{"formula": "AgNiS2", "sg": "#194", "xc": "PBEsol+DMFT", "Sommerfeld parameter γ [mJ/(mol K²)]": 8.428}
{"formula": "Co6GaAl5", "sg": "#65", "xc": "DFT-r2SCAN", "energy above hull (E_hull) [meV atom⁻¹]": 0.0, "cohesive energy per atom [eV/atom]": 4.58, "density of states at the Fermi energy [per eV per atom]": 0.19, "bare Sommerfeld coefficient [mJ/(mol K²)]": 5.4, "D_calc [g cm⁻³]": 6.76}
{"formula": "Hf2MnGa2", "sg": "#12", "xc": "DFT-r2SCAN", "energy above hull (E_hull) [meV atom⁻¹]": 26, "cohesive energy per atom [eV/atom]": 4.79, "density of states at the Fermi energy [per eV per atom]": 0.57, "bare Sommerfeld coefficient [mJ/(mol K²)]": 6.75, "D_calc [g cm⁻³]": 10.39, "DFT+SOC formation energy [eV/atom]": -0.460}
{"formula": "KCrV2O7", "sg": "#13", "xc": "r2SCAN+U", "heat capacity at constant volume (50 K) [J/(mol K)]": 29, "heat capacity at constant volume (100 K) [J/(mol K)]": 80, "heat capacity at constant volume (200 K) [J/(mol K)]": 157, "heat capacity at constant volume (298 K) [J/(mol K)]": 200, "heat capacity at constant volume (600 K) [J/(mol K)]": 249, "heat capacity at constant volume (1000 K) [J/(mol K)]": 264}
{"formula": "Mn24Ni5", "sg": "#5", "xc": "DFT-r2SCAN", "energy above hull (E_hull) [meV atom⁻¹]": 149, "cohesive energy per atom [eV/atom]": 3.43, "density of states at the Fermi energy [per eV per atom]": 0.62, "bare Sommerfeld coefficient [mJ/(mol K²)]": 42.3, "D_calc [g cm⁻³]": 6.91}
{"formula": "La3Au7Si4", "sg": "#12", "xc": "DFT-r2SCAN", "energy above hull (E_hull) [meV atom⁻¹]": 75, "cohesive energy per atom [eV/atom]": 4.53, "density of states at the Fermi energy [per eV per atom]": 0.37, "bare Sommerfeld coefficient [mJ/(mol K²)]": 12.2, "D_calc [g cm⁻³]": 11.18, "DFT+SOC formation energy [eV/atom]": -0.665}
{"formula": "Heusler Ru2TiSn", "sg": "#225", "xc": "r2SCAN+rVV10, harmonic, at constant volume", "constant-volume heat capacity at 298 K (r2SCAN, harmonic approximation) [J/(mol K)]": 92.0}
{"formula": "Y2Hf3Zn2", "sg": "R3m", "xc": "DFT-r2SCAN", "energy above hull (E_hull) [meV atom⁻¹]": 91, "cohesive energy per atom [eV/atom]": 4.45, "density of states at the Fermi energy [per eV per atom]": 0.53, "bare Sommerfeld coefficient [mJ/(mol K²)]": 8.75, "D_calc [g cm⁻³]": 8.95, "DFT+SOC formation energy [eV/atom]": -0.128}
{"formula": "Li4RuH6", "sg": "#167", "xc": "DFT-r2SCAN", "vibrational entropy at 50 K [J/(mol K)]": 7, "vibrational entropy at 100 K [J/(mol K)]": 29, "vibrational entropy at 200 K [J/(mol K)]": 82, "vibrational entropy at 298 K [J/(mol K)]": 134, "vibrational entropy at 600 K [J/(mol K)]": 261, "vibrational entropy at 1000 K [J/(mol K)]": 377}
{"formula": "Ba7Cl2F12", "sg": "#174", "xc": "DFT-r2SCAN", "heat capacity at constant volume (50 K) [J/(mol K)]": 149, "heat capacity at constant volume (100 K) [J/(mol K)]": 323, "heat capacity at constant volume (200 K) [J/(mol K)]": 454, "heat capacity at constant volume (298 K) [J/(mol K)]": 489, "heat capacity at constant volume (600 K) [J/(mol K)]": 514, "heat capacity at constant volume (1000 K) [J/(mol K)]": 521}
{"formula": "orthorhombic perovskite ScAlO3", "xc": "DFT-r2SCAN", "heat capacity at constant volume (50 K) [J/(mol K)]": 4.0, "heat capacity at constant volume (100 K) [J/(mol K)]": 21.5, "heat capacity at constant volume (200 K) [J/(mol K)]": 61.5, "heat capacity at constant volume (298 K) [J/(mol K)]": 86.5, "heat capacity at constant volume (600 K) [J/(mol K)]": 113.0, "heat capacity at constant volume (1000 K) [J/(mol K)]": 120.0}
{"formula": "Ti2Mn4Al3", "sg": "#164", "xc": "DFT-r2SCAN", "energy above hull (E_hull) [meV atom⁻¹]": 23, "cohesive energy per atom [eV/atom]": 3.99, "density of states at the Fermi energy [per eV per atom]": 0.46, "bare Sommerfeld coefficient [mJ/(mol K²)]": 9.63, "D_calc [g cm⁻³]": 5.15}
{"formula": "CoNi14Pd", "sg": "Amm2", "xc": "DFT-r2SCAN", "energy above hull (E_hull) [meV atom⁻¹]": 44, "cohesive energy per atom [eV/atom]": 4.59, "density of states at the Fermi energy [per eV per atom]": 1.16, "bare Sommerfeld coefficient [mJ/(mol K²)]": 43.8, "D_calc [g cm⁻³]": 9.40}
{"formula": "Sr4InAl3", "sg": "Pmm2", "xc": "DFT-r2SCAN", "energy above hull (E_hull) [meV atom⁻¹]": 60, "cohesive energy per atom [eV/atom]": 2.84, "density of states at the Fermi energy [per eV per atom]": 0.75, "bare Sommerfeld coefficient [mJ/(mol K²)]": 14.08, "D_calc [g cm⁻³]": 3.28}
{"formula": "alpha-AgAlO2", "xc": "DFT-r2SCAN", "lowest zone-centre optic mode frequency (negative when imaginary) [cm-1]": 96.73, "mean linear expansion coefficient α at 300 K [×10⁻⁶ K⁻¹]": 6.856, "in-plane (⊥ c) coefficient of linear thermal expansion at 300 K [×10⁻⁶ K⁻¹]": 8.444, "linear thermal expansion coefficient parallel to the c axis at 300 K [×10⁻⁶ K⁻¹]": 3.679, "Grüneisen parameter at 300 K": 1.297, "constant-pressure heat capacity (Cp) at 300 K [J/(mol K)]": 73.36}
{"formula": "MgSn", "sg": "#12", "xc": "DFT-r2SCAN", "energy above hull (E_hull) [meV atom⁻¹]": 120, "cohesive energy per atom [eV/atom]": 2.56, "density of states at the Fermi energy [per eV per atom]": 0.37, "bare Sommerfeld coefficient [mJ/(mol K²)]": 1.72, "D_calc [g cm⁻³]": 4.97, "DFT+SOC formation energy [eV/atom]": -0.075}
{"formula": "Ti5Al3", "sg": "Cmmm", "xc": "DFT-r2SCAN", "energy above hull (E_hull) [meV atom⁻¹]": 43, "cohesive energy per atom [eV/atom]": 4.60, "density of states at the Fermi energy [per eV per atom]": 0.69, "bare Sommerfeld coefficient [mJ/(mol K²)]": 13.04, "D_calc [g cm⁻³]": 4.06}
{"formula": "Mn5S6", "sg": "#163", "xc": "DFT-r2SCAN", "energy above hull (E_hull) [meV atom⁻¹]": 43, "cohesive energy per atom [eV/atom]": 4.06, "density of states at the Fermi energy [per eV per atom]": 0.29, "bare Sommerfeld coefficient [mJ/(mol K²)]": 7.6, "D_calc [g cm⁻³]": 3.99}
{"formula": "Ba2MgAu4Ga3", "sg": "#115", "xc": "DFT-r2SCAN", "energy above hull (E_hull) [meV atom⁻¹]": 34, "cohesive energy per atom [eV/atom]": 3.43, "density of states at the Fermi energy [per eV per atom]": 0.68, "bare Sommerfeld coefficient [mJ/(mol K²)]": 16.0, "D_calc [g cm⁻³]": 9.23, "DFT+SOC formation energy [eV/atom]": -0.643}
{"formula": "Ga2Te3", "sg": "#9", "lab value": "Ga2Te3 (F-43m): linear thermal expansion coefficient = 8.3 10⁻⁶/K (300 K); Ga2Te3 (cubic zinc blende with disordered cation vacancies, F-43m): heat capacity = 125.1 J/(mol K) (powder, 298 K, Tian-Calvet and relaxation calorimetry); Ga2Te3 (cubic, F-43m): standard entropy = 213.4 J/(mol K) (298 K)", "xc": "PET-OMAD-S (machine-learned potential)", "lowest zone-centre optic mode frequency (negative when imaginary) [cm-1]": 35.72, "mean linear expansion coefficient α at 300 K [×10⁻⁶ K⁻¹]": 18.65, "Grüneisen parameter at 300 K": 1.142, "constant-pressure heat capacity (Cp) at 300 K [J/(mol K)]": 122.60, "S_298.15 [J/(mol K)]": 216.50}
{"formula": "a-Ta62Si38", "xc": "DFT-r2SCAN", "remark": "a learned potential made the glass", "DOS at EF [per eV per atom]": 0.47, "bare Sommerfeld coefficient [×10⁻⁴ k_B/K per atom]": 1.3}
{"formula": "Mn2PdPt5", "sg": "#55", "xc": "DFT-r2SCAN", "energy above hull (E_hull) [meV atom⁻¹]": 0.0, "cohesive energy per atom [eV/atom]": 5.36, "density of states at the Fermi energy [per eV per atom]": 0.75, "bare Sommerfeld coefficient [mJ/(mol K²)]": 14.08, "D_calc [g cm⁻³]": 16.6, "DFT+SOC formation energy [eV/atom]": -0.474}
{"formula": "LaCu10In", "sg": "#47", "xc": "DFT-r2SCAN", "energy above hull (E_hull) [meV atom⁻¹]": 84, "cohesive energy per atom [eV/atom]": 3.82, "density of states at the Fermi energy [per eV per atom]": 0.39, "bare Sommerfeld coefficient [mJ/(mol K²)]": 11.0, "D_calc [g cm⁻³]": 8.40}
{"formula": "MgNiPtGa", "sg": "I-4m2", "xc": "DFT-r2SCAN", "energy above hull (E_hull) [meV atom⁻¹]": 91, "cohesive energy per atom [eV/atom]": 4.29, "density of states at the Fermi energy [per eV per atom]": 0.29, "bare Sommerfeld coefficient [mJ/(mol K²)]": 2.76, "D_calc [g cm⁻³]": 10.43, "DFT+SOC formation energy [eV/atom]": -0.552}
{"formula": "LaIr", "sg": "#63", "xc": "DFT-r2SCAN", "energy above hull (E_hull) [meV atom⁻¹]": 61, "cohesive energy per atom [eV/atom]": 6.27, "density of states at the Fermi energy [per eV per atom]": 0.20, "bare Sommerfeld coefficient [mJ/(mol K²)]": 0.96, "D_calc [g cm⁻³]": 11.46, "DFT+SOC formation energy [eV/atom]": -0.705}
{"formula": "a-SnO2-SiO2 (molar ratio 76:24)", "xc": "r2SCAN+rVV10", "remark": "a learned potential made the glass", "phonon entropy Sph (T = 300 K) [k_B per atom]": 2.21, "zero-point energy per atom [meV atom⁻¹]": 77.1}
{"formula": "a-Si0.53Ba0.31B0.16O0.84N0.51", "xc": "r2SCAN+rVV10", "remark": "a learned potential made the glass", "phonon entropy Sph (T = 300 K) [k_B per atom]": 2.14, "zero-point energy per atom [meV atom⁻¹]": 93.7}
{"formula": "Y2MgTe4", "sg": "Fd-3m", "xc": "r2SCAN+rVV10", "vibrational entropy at 50 K [J/(mol K)]": 51.1, "vibrational entropy at 100 K [J/(mol K)]": 125.3, "vibrational entropy at 200 K [J/(mol K)]": 228.9, "vibrational entropy at 298 K [J/(mol K)]": 294.7, "vibrational entropy at 600 K [J/(mol K)]": 415.1, "vibrational entropy at 1000 K [J/(mol K)]": 503.3}
{"formula": "YTaRh2", "sg": "#123", "xc": "DFT-r2SCAN", "energy above hull (E_hull) [meV atom⁻¹]": 88, "cohesive energy per atom [eV/atom]": 6.37, "density of states at the Fermi energy [per eV per atom]": 0.78, "bare Sommerfeld coefficient [mJ/(mol K²)]": 7.40, "D_calc [g cm⁻³]": 10.86, "DFT+SOC formation energy [eV/atom]": -0.636}
{"formula": "SrYAgTe3", "sg": "Pnma", "xc": "r2SCAN+rVV10", "heat capacity at constant volume (50 K) [J/(mol K)]": 79.8, "heat capacity at constant volume (100 K) [J/(mol K)]": 124.2, "heat capacity at constant volume (200 K) [J/(mol K)]": 142.2, "heat capacity at constant volume (298 K) [J/(mol K)]": 146.4, "heat capacity at constant volume (600 K) [J/(mol K)]": 148.8, "heat capacity at constant volume (1000 K) [J/(mol K)]": 149.4}
{"formula": "Gd2Si2O7", "sg": "P-1", "xc": "DFT-r2SCAN", "vibrational entropy at 50 K [J/(mol K)]": 15, "vibrational entropy at 100 K [J/(mol K)]": 53, "vibrational entropy at 200 K [J/(mol K)]": 131, "vibrational entropy at 298 K [J/(mol K)]": 199, "vibrational entropy at 600 K [J/(mol K)]": 352, "vibrational entropy at 1000 K [J/(mol K)]": 482}
{"formula": "NbRhIr2", "sg": "#123", "xc": "PET-OMAD-S (machine-learned potential)", "lowest zone-centre optic mode frequency (negative when imaginary) [cm-1]": 133.3, "mean linear expansion coefficient α at 300 K [×10⁻⁶ K⁻¹]": 6.345, "Grüneisen parameter at 300 K": 1.937, "constant-pressure heat capacity (Cp) at 300 K [J/(mol K)]": 95.96, "S_298.15 [J/(mol K)]": 132.60}